First-principles data

GaAlNP (#160), -1% biaxial strain in the (0001) plane
functional: BLYP+D3(BJ)
volume per atom: 16 Å³/atom

In6WO12 (R-3)
functional: DFT-PBEsol
volume per atom: 12 Å³/atom
experimental value: volume 12.19 Å³/atom (diffraction)

InYO2 (#194)
functional: DFT (LDA)
volume per atom: 16 Å³/atom

Zr2B2N (R-3m)
functional: DFT-r2SCAN
volume per atom: 11 Å³/atom

In4Al3Sb7 (#160), R3m order with 43% unlike pairs
functional: DFT-PBEsol
volume per atom: 32 Å³/atom

Li4NiCuGa2 (#115)
functional: DFT-r2SCAN
volume per atom: 13 Å³/atom

Hf2MoMn3 (#166)
functional: DFT-r2SCAN
volume per atom: 16 Å³/atom

Cr2P5O16 (#13)
functional: r²SCAN+U
volume per atom: 13 Å³/atom

NdN (Fm-3m)
functional: HSE06+D3
volume per atom: 16 Å³/atom
experimental value: volume 16.87 Å³/atom (diffraction)

Zr3Mn3N (#227)
functional: DFT-r2SCAN
volume per atom: 16 Å³/atom

Hf6Ge2B (#189)
functional: DFT-r2SCAN
volume per atom: 18 Å³/atom

Tl2CdSiTe4 (#121)
functional: r²SCAN+rVV10
volume per atom: 31 Å³/atom

ZnNiGeO4 (#91)
functional: r²SCAN+U
volume per atom: 10 Å³/atom

CaSn3 (P4mm)
functional: DFT-r2SCAN
volume per atom: 27 Å³/atom
experimental value: CaSn3 (Pm-3m): volume 26.49 Å³/atom (diffraction)

Li8AmO6 (#148)
functional: DFT-r2SCAN
volume per atom: 10 Å³/atom

BaNa2GeSSe3 (#1)
functional: DFT-PBEsol
volume per atom: 25 Å³/atom